Reported measurements

TiCo2Sn (Fm-3m, Z = 4, 295 K, X-ray powder diffraction) was studied experimentally, and its cell volume equals 223.8 Å³.